{"compound": "K4Pu3ZrTe8", "space_group": "R-3m, no. 166", "method": "r2SCAN+rVV10", "average volume per atom [Å³/atom]": 35.4}
{"compound": "ordered BiSeI0.5Cl0.5", "space_group": "P3m1, no. 156", "system": "2 + 2 superlattice", "method": "PET-OMat-S+D3(BJ) (machine-learned potential)", "average volume per atom [Å³/atom]": 31.6}
{"compound": "Ti2Si", "space_group": "Pnma, no. 62", "method": "r2SCAN meta-GGA", "average volume per atom [Å³/atom]": 15.8}
{"compound": "Na3Mn3GeO8", "space_group": "C2/m, no. 12", "method": "r2SCAN+U", "average volume per atom [Å³/atom]": 11.3}
{"compound": "phenacite-type Zn2GeO4", "lab value": "volume = 13.41 Å³/atom (diffraction)", "method": "r2SCAN meta-GGA", "average volume per atom [Å³/atom]": 13.3}
{"compound": "Hf2CrAl", "space_group": "P4/mmm", "method": "r2SCAN meta-GGA", "average volume per atom [Å³/atom]": 17.7}
{"compound": "BaRhSb", "space_group": "P21/c", "method": "r2SCAN+rVV10", "average volume per atom [Å³/atom]": 28.0}
{"compound": "Ba2ZnMoO6", "space_group": "R-3m, no. 166", "method": "r2SCAN+U", "average volume per atom [Å³/atom]": 13.8}
{"compound": "SeTe", "space_group": "C2/m, no. 12", "method": "r2SCAN+D3(BJ)", "average volume per atom [Å³/atom]": 30.4}
{"compound": "chalcopyrite AgGaSe2", "space_group": "I-42d", "system": "at 6 GPa", "lab value": "AgGaSe2 (I-42d) at ambient pressure: volume = 24.42 Å³/atom (diffraction)", "method": "WC", "average volume per atom [Å³/atom]": 22.6}
{"compound": "ZrTi2S5Se", "space_group": "P3m1, no. 156", "method": "vdW-DF3-opt2", "average volume per atom [Å³/atom]": 20.4}
{"compound": "Ti6CuTe2", "space_group": "P-62m, no. 189", "method": "DFT (PBEsol)", "average volume per atom [Å³/atom]": 17.1}
{"compound": "Ag2CuCoO4", "space_group": "P2/m, no. 10", "method": "r2SCAN+U", "average volume per atom [Å³/atom]": 11.3}
{"compound": "Li2IrO4", "space_group": "C2/m, no. 12", "method": "r2SCAN meta-GGA", "average volume per atom [Å³/atom]": 11.0}
{"compound": "Mg3BN3", "space_group": "P4/mmm", "system": "+1.5% biaxial strain in the (001) plane", "lab value": "unstrained Mg3BN3 (P63/mmc): volume = 12.46 Å³/atom (diffraction)", "method": "rMS-RPBEl", "average volume per atom [Å³/atom]": 11.3}
{"compound": "CaTeO3", "space_group": "P2_1/c, no. 14", "lab value": "CaTeO3 (P-1): volume = 16.45 Å³/atom (275 K, diffraction)", "method": "MACE-MPA-0 (machine-learned potential)", "average volume per atom [Å³/atom]": 16.2}
{"compound": "Mg8Mn3O11", "space_group": "R-3m, no. 166", "method": "r2SCAN+U", "average volume per atom [Å³/atom]": 9.8}
{"compound": "Zr4TiGa", "space_group": "P4/mmm, no. 123", "method": "optB88-vdW", "average volume per atom [Å³/atom]": 20.7}
{"compound": "Ca2Au4ZnAl3", "space_group": "P-4m2, no. 115", "method": "r2SCAN meta-GGA", "average volume per atom [Å³/atom]": 20.2}
{"compound": "ordered NaAl0.5Ga0.5S2", "space_group": "I-4, no. 82", "method": "OFR2", "average volume per atom [Å³/atom]": 22.1}
{"compound": "SrGaSiH", "space_group": "P3m1", "system": "+2.4% biaxial strain in the (10-10) plane", "lab value": "unstrained SrGaSiH (P3m1): volume = 19.00 Å³/atom (diffraction)", "method": "r2SCAN meta-GGA", "average volume per atom [Å³/atom]": 19.5}
{"compound": "Ba2CoIn", "space_group": "R3m, no. 160", "method": "vdW-DF-cx", "average volume per atom [Å³/atom]": 35.1}
{"compound": "Pd6Zn5Al", "space_group": "Immm", "method": "r2SCAN meta-GGA", "average volume per atom [Å³/atom]": 14.0}
{"compound": "InGa6P7", "space_group": "R3m", "system": "at 4 GPa", "method": "DFT (PBEsol)", "average volume per atom [Å³/atom]": 19.9}